r2SCAN gives Hf2TiNi3PdAs4 in Pm a total DOS at the Fermi energy calculated with SOC of 0.12 per eV per atom.

PET-OMat-S (machine-learned potential) gives Cu2 Fe1 Pt1 in P4mm (on the lattice of FeNiCu2) a lowest optical-branch frequency at the BZ center (negative for an imaginary mode) of 119.4 cm^-1.

r2SCAN predicts that Rb4CuAgP2 in C2/m (1 + 1 superlattice) has a harmonic average of the effective mass of holes over crystal directions of 1.875 m₀.

r2SCAN gives Cl5 Cs2 I1 Sn2 in Amm2 (+1% biaxial strain in the (001) plane) a lowest optical-branch frequency at the BZ center (negative for an imaginary mode) of -95.39 cm^-1.

r2SCAN+rVV10 with HSE06 band edges gives a tetragonal AlInP$_2$(112) [zincblende (110)]/tetragonal ZnSnP$_2$(110) stack, lattice match 2 (remark: not checked against measurements) a band offset VBM(film) − VBM(substrate) of -0.31 eV and a band offset CBM(film) − CBM(substrate) of 0.16 eV.

r2SCAN with HSE06 band edges gives potassium substituting for barium (KBa) in Ba4 O10 Sn3 in I4/mmm (site 4e at 0 0 0.3) a number of unpaired electrons in the 0 charge state of 1 and a number of unpaired electrons in the -1 charge state of 0.00.

r2SCAN + SOC gives Pt8 Rh1 V2 in C2/m a magnetocrystalline anisotropy coefficient of 2.82 MJ/m³, an anisotropy energy E$_{ani}$ of 1.4 meV per magnetic atom and a spin contribution to the magnetization of 0.12 T.

EAM (force field) gives Ag1 Ti1 Zr1 in I4mm an atomic volume of 20 Å³/atom.

r2SCAN+rVV10 shifted to the HSE06 gap predicts that MgTeCl6 in C2/m has a n (E ∥ b, λ = 589 nm) of 2.20, a real part of the refractive index at 589 nm with the electric field 32° off the a axis of 2.30 and a refractive index at 589 nm at 50° to the c axis of 2.31.

r2SCAN+U shifted to the HSE06 gap predicts that ludwigite Ni$_2$MnO$_2$(BO$_3$) has a n(0) of 2.04, an optical dielectric constant of 4.17, a real refractive index (589 nm) of 2.12, a zero-frequency electronic birefringence Δn(0) of 0.168, a 589 nm birefringence of 0.215 and a direct optical absorption onset E$_{onset}$ at 1 μm⁻¹ of 2.75 eV.

r2SCAN gives the (231) surface plane of Co4 Pt1 in I4/m a WF of 4.7 eV.

r2SCAN+U gives BiNiSc2O6 in R3 an energy above the convex hull of 114 meV atom⁻¹, a calculated density of 6.18 g/cm³ and a DFT+SOC formation energy of -2.419 eV atom⁻¹.

r2SCAN predicts that As2 In6 N3 P1 in P31m (at 6 GPa) (remark: without LO-TO splitting) has a highest-frequency Γ mode without LO–TO splitting of 530 cm^-1.

HSE06 gives B1 Pd3 in P6$_3$22 an electronic density of states near the Fermi level (within about 0.2 eV) of 0.284 states/eV per atom.

MS0 predicts that Co3 V1 in P6$_3$/mmc (-1.5% biaxial strain in the (0001) plane) has an electronic density of states near the Fermi level (within about 0.4 eV) of 0.599 states/eV per atom.

r2SCAN predicts that BaAl4 in I4/mmm has a formation energy from the elements of -0.3 eV atom⁻¹. Measurements on it find a formation enthalpy of -28 kcal/mol (298 K).

PBEsol gives Al5 As1 P4 in I$\bar{4}$m2 (remark: doubtful) a CBM effective mass of 0.32 m₀.

a Pourbaix diagram (r2SCAN, with tabulated energies of ions and oxides) predicts that γ-calcium orthosilicate (pH: 7) has a Gibbs free energy relative to the stable Pourbaix phases at 1.23 V and pH 7 of 0.24 eV atom⁻¹, a mole fraction of constituent elements other than O and H leached or evolved as gas at 1.23 V, pH 7 of 100 % and a volume of O-bearing solid corrosion products normalized to the volume of material consumed (pH 7, 1.23 V) of 0.0.

HSE06 + SOC gives hole carriers in Ca3 F1 N3 Si1 in C2/c a maximum S²σ/τ at 600 K of 11 ×10¹⁰ W/(m K² s) and a maximum S²σ/τ at 900 K of 13 ×10¹⁰ W/(m K² s).

PBEsol predicts that Al1 N1 V3 in Cmcm has a Debye temperature from elastic constants of 586.8 K.

r2SCAN+rVV10 predicts that I7 S1 Ta3 in P3m1 has a CBM effective mass of 1.20 m₀.

PBEsol predicts that Ag1 Al1 Hf1 Ni1 in P6$_3$mc (remark: without LO-TO splitting) has a highest-frequency Γ mode without LO–TO splitting of 323 cm^-1.

HSE06 predicts that Hg1 Mg3 O4 in Imm2 has a calculated energy gap of 2.2 eV.

r2SCAN predicts that Ir3 Mg2 Y3 Zn1 in Amm2 has an interband part of Im ε(ω) at a photon energy of 0.5 eV of 36, an interband part of Im ε(ω) at a photon energy of 0.75 eV of 40, an interband part of Im ε(ω) at a photon energy of 1 eV of 36, an interband part of Im ε(ω) at a photon energy of 1.25 eV of 38, an interband part of Im ε(ω) at a photon energy of 1.5 eV of 34 and an interband part of Im ε(ω) at a photon energy of 2 eV of 23.